Task: estimate the r²SCAN result for As2Te2S (R-3m) (temperature: 600, doping: 20).
Answer: conductivity mass with 10²⁰ electrons per cm³ at 600 K 0.21 mₑ, complexity factor with 10²⁰ electrons per cm³ at 600 K 17.6, peak power factor with electrons at 600 K for 10 fs along the best axis 131.4 μW/(cm K²), ratio of the best axis's peak power factor with electrons at 600 K to the worst axis's at that doping 1.9, conductivity mass with 10²⁰ holes per cm³ at 600 K 0.33 mₑ and complexity factor with 10²⁰ holes per cm³ at 600 K 10.2

Q: What does GGA-PBE give for magnesium thioaluminate (MgAl2S4) (Fd-3m)?
A: The energy of formation is -1.19 eV/atom.

Task: estimate the r²SCAN result for IrBiF6 (R-3).
Answer: volume 11.7 Å³/atom

In experiments on CrO3 (orthorhombic, Ama2), the formation enthalpy is -589.5 kJ/mol, or -1.527 eV/atom (298 K).
Task: estimate the r2SCAN+U+rVV10 result for CrO3 (P-1).
Answer: energy of formation -1.39 eV/atom

Task: estimate the GGA-PBEsol result for Co2ZrSi2 (I4/mmm) (at 20 GPa).
Answer: elastic constant C33 469.5 GPa, elastic constant C44 159.4 GPa, Poisson's ratio (Hill average) 0.278, longitudinal speed of sound in a polycrystal 8.127 km/s, transverse speed of sound in a polycrystal 4.510 km/s and elastic Debye temperature 651.4 K

Task: estimate the r²SCAN result for Na2LiPdH6 (Fm-3m).
Answer: energy of formation -0.24 eV/atom

Task: estimate the GGA-PBE result for BiLaSr2O6 (P21/c).
Answer: volume 16.3 Å³/atom

Task: estimate the AM05+SOC result for ordered Sn0.5Ge0.5 (R-3m).
Answer: density of states within about 0.2 eV of the Fermi level 0.184 states/eV per atom

Task: estimate the r2SCAN+D4 result for HgY2Li2TeSe4 (P3m1).
Answer: volume 25.3 Å³/atom

Task: estimate the phonons alone in r2SCAN, at 300 K result for RhSr2H2 (I4/mmm).
Answer: mean free path of electrons at 300 K in r2SCAN 7.2 nm

Task: estimate the r²SCAN result for OsMnCa2O6 (P21/c).
Answer: largest atomic moment 3.07 μB, magnetisation 0.10 T, size of the spin polarisation at Fermi level 100 % and lead of parallel spins over the best other order -163.3 meV per magnetic atom

Q: What does LDA give for Ni2IrCoSi8 (R-3m)?
A: The calculated band gap is 0.00 eV.

In the lab, BN (hexagonal (layered), P63/mmc) shows a smallest direct gap of 6.42 eV (film, 300 K, photocurrent excitation spectroscopy).
Task: estimate the GW (G₀W₀@PBE) result for boron nitride (BN) (F-43m) (-1% biaxial strain in the (001) plane).
Answer: calculated smallest direct gap 11.06 eV

Q: What does GGA-PBEsol give for ZrHf2C3 (P-3m1)?
A: The density of states within about 0.2 eV of the Fermi level is 0.144 states/eV per atom, the Drude plasma energy (mean over directions) is 3.397 eV, the Drude plasma energy (in the basal plane) is 3.386 eV, the Drude plasma energy (along c) is 3.420 eV, the resistivity times mean free path, ρλ (mean over directions) is 28.70 10⁻¹⁶ Ω m² and the resistivity times mean free path, ρλ (in the basal plane) is 28.89 10⁻¹⁶ Ω m².

Q: What does r²SCAN give for LaNI (C2/m)?
A: The net moment is 0.00 μB/atom.

Experimentally, unstrained La2O2S (P-3m1) has a volume of 19.70 Å³/atom (diffraction).
Task: estimate the LAK result for hexagonal lanthanum oxysulfide (+0.8% biaxial strain in the (0001) plane).
Answer: volume 20.6 Å³/atom